When C5H9DyN2O8 (C222_1) is calculated with r2SCAN+rVV10, the hole effective mass along the c axis is 2.7 m₀, the hole effective mass along the b axis is 16 m₀ and the hole effective mass along [100] is 22 m₀.
We ran r2SCAN+rVV10 on At3 Br2 Cl6 Sb1 (#2) and found that its mean net atomic charge of Sb from Bader analysis is 2.33 e, its mean net atomic charge of At from Bader analysis is 0.45 e, its mean net atomic charge of Br from Bader analysis is -0.29 e and its mean net atomic charge of Cl from Bader analysis is -0.51 e.
We ran r²SCAN on Au3 In2 Pt1 (#12) and found that its volume is 19.2 Å³/atom.
We ran r2SCAN+rVV10 with HSE06 band edges on R3c BiFeO3(11-20) on P-4m2 Ga2AsP(100) [zincblende (110)] and found that its barrier height for holes going from BiFeO$_3$ to Ga$_2$AsP is -2.09 eV and its barrier height for electrons going from Ga$_2$AsP to BiFeO$_3$ is -0.466 eV.
When Al1 Mn1 Pt1 (#194) is calculated with r²SCAN, the B$_0$ is 154 GPa.
When O9 Ti4 Tl2 (#12) is calculated with r²SCAN, the ΔE(VB1–VB2) is 0.08 eV.
When Nd1 S6 Y3 (#11) (calculated at 300 K) is calculated with r²SCAN, the median heat-carrier MFP is 36 nm, the median group velocity of heat-carrying phonons is 2.6 km s⁻¹ and the median relaxation time of heat-carrying phonons is 13 ps.
When La1 Mo1 N3 (#40) is calculated with r²SCAN, the La-site V$_{zz}$ is 21.8 ×10²¹ V/m², the η of the EFG at La is 0.35, the absolute value of eQV_zz/h at the lanthanum nucleus is 109 MHz, the frequency of the uppermost La NQR line is 23.0 MHz, the Mo-site V$_{zz}$ is -8.12 ×10²¹ V/m² and the η of the EFG at Mo is 0.54.
We ran r²SCAN on a neutral vacant Ir site ($\mathrm{Vac_{Ir}}$) in Ir1 Sn1 Zr1 (#190) (2b site (0, 0, 0.25), under Ir-rich conditions) and found that its ΔE$_f$ without atomic relaxation is 2.64 eV and its variation of the total magnetic moment is 0.0 Bohr magnetons.
We ran r²SCAN on C1 Co1 Ga1 Sc2 (#123) and found that its minimum Co–C interatomic distance is 1.87 Å, its minimum Sc–C interatomic distance is 2.25 Å and its minimum Sc–Ga interatomic distance is 2.93 Å.
We ran r²SCAN on Co6 Ga5 V1 (#65) and found that its net magnetization is 0.00 Bohr magnetons per atom.
When a β-Ga$_2$O$_3$/β-Al$_{1.25}$In$_{0.5}$Ga$_{0.25}$O$_3$ heterostructure, strained to β-Al$_{1.25}$In$_{0.5}$Ga$_{0.25}$O$_3$ (010) is calculated with a dielectric-dependent hybrid with spin–orbit coupling (remark: this method failed a lab check: barrier for holes), the barrier height for holes going from β-Ga$_2$O$_3$ to β-Al$_{1.25}$In$_{0.5}$Ga$_{0.25}$O$_3$ is 0.146 eV.
We ran GW (G0W0 from HSE06) on Mg3 S4 Zn1 (#215) (start: HSE06) and found that its calculated VBM–CBM gap is 5.18 eV.
When La4 Sc1 Te7 (#8) is calculated with r2SCAN+rVV10, the volume is 34.2 Å³/atom.
When K3 Nb2 O9 Ta1 (#147) is calculated with the study of doping limits (r2SCAN, against HSE06's band edges), the E$_F$ − E$_V$ at the p-type doping limit is 1.35 eV.
We ran PET-OMat-S (machine-learned potential) on Cd2 Hg1 S4 Zn1 (#111) and found that its modulus of rigidity (Hill average) is 20.88 GPa, its Young's modulus (Voigt–Reuss–Hill average) is 55.66 GPa, its highest Γ-point phonon frequency of the simulation cell is 280.0 cm^-1, its E$_{mix}$ (ref. Cd$_3$HgS$_4$ and Zn$_3$HgS$_4$, both P$\bar{4}$3m) is 4.805 meV/atom, its isotropic Poisson ratio (VRH) is 0.333 and its longitudinal acoustic velocity (polycrystalline average) is 4.007 km s⁻¹.
We ran HSE on As2 Mg1 Si1 (#33) and found that its calculated VBM–CBM gap is 2.08 eV. In experiments on As2 Mg1 Si1 (I-42d), the optical gap is 1.83 eV (at an unstated temperature).
We ran r2SCAN+rVV10 on the tetragonal CuAlTe$_2$ (001)/cubic ZnGa$_2$O$_4$ (100) interface and found that its ideal work of separation is 2.17 J m⁻², its d$_{min}$ (film–substrate) is 1.80 Å and its interface dipole Δ is 0.43 eV.
We ran r²SCAN on Sr2CaGe2N2 (P21/m) and found that its volume is 21.3 Å³/atom.
When Cd4 Se1 Te3 (#6) is calculated with PET-OMat-S (machine-learned potential), the ΔH$_f$ is -0.49 eV atom⁻¹.
We ran r²SCAN on C2 Mg1 Ni1 O6 (#148) and found that its B$_0$ is 133 GPa.
When N substituting for O ($\mathrm{N_{O}}$) in Ge1 O5 Sr3 (#130) (16g site at (0.08, 0.66, 0.4)) is calculated with r2SCAN with HSE06 band edges, the unpaired-spin count for q = +1 is 2, the unpaired-spin count for q = 0 is 1 and the unpaired-spin count for q = -1 is 0.00.
We ran r2SCAN+rVV10 on I41/amd HfSiO4(100) on I-42d AgInS2(101) and found that its ideal work of separation is 0.49 J m⁻², its d$_{min}$ (film–substrate) is 2.25 Å and its interface dipole Δ is -0.34 eV.
When B2 YMg (Pm-3m) is calculated with vdW-DF2, the B$_0$ is 40 GPa. As measured, it has a bulk modulus of 42 GPa (Voigt average from measured stiffnesses).
When Ag1 Fe5 Se2 (#99) is calculated with r2SCAN+rVV10 (remark: the magnetic order is undecided), the net magnetization is 0.98 Bohr magnetons per atom.
When F1 In1 O4 Se1 (#12) is calculated with r²SCAN, the In-site V$_{zz}$ is 2.22 ×10²¹ V/m², the η of the EFG at In is 0.53, the absolute value of eQV_zz/h at the indium nucleus is 41.5 MHz, the frequency of the uppermost In NQR line is 6.75 MHz, the Se-site V$_{zz}$ is -2.79 ×10²¹ V/m² and the η of the EFG at Se is 0.64.
We ran r2SCAN+U on FeSiP3O11 (R-3c) and found that its lattice vibrational free energy at 50 K is 101 meV/atom, its lattice vibrational free energy at 100 K is 100 meV/atom, its lattice vibrational free energy at 200 K is 94 meV/atom, its lattice vibrational free energy at 298 K is 82 meV/atom, its lattice vibrational free energy at 600 K is 16 meV/atom and its lattice vibrational free energy at 1000 K is -122 meV/atom.
When Al2 As5 Ga1 In2 (#119) is calculated with r²SCAN (remark: doubtful), the static dielectric constant ε$_0$ is 12.8.
When Mg4 S8 Y3 (#12) is calculated with r²SCAN, the C11 is 163 GPa, the C12 is 35.0 GPa, the C13 is 34.2 GPa, the C22 is 164 GPa, the C23 is 33.9 GPa and the C33 is 157 GPa.
We ran r²SCAN on Am1 K2 O8 Rb1 V2 (#164) and found that its calculated VBM–CBM gap is 0.60 eV.
When Cr1 O6 Te1 Y1 (#163) is calculated with r2SCAN+U, the B$_0$ is 162 GPa.
When KV4O10 (Cmcm) is calculated with HSE, the calculated energy gap for one spin direction is 4.05 eV.